Al4CO4 in Cmc21 was studied in the RPA on formation and cohesion (on r2SCAN's orbitals), where its atomisation energy per atom within the random phase approximation (RPA) equals 5.91 eV per atom and its RPA formation energy equals -2.59 eV per atom. In experiments on it, the formation enthalpy is -2303 kJ/mol, or -2.652 eV/atom (powder, 298.15 K, vapour pressure measurements). Within the RPA on formation and cohesion (on r2SCAN's orbitals), L12 Pt3In in Pm-3m is found to have an atomisation energy per atom within the random phase approximation (RPA) of 5.25 eV per atom.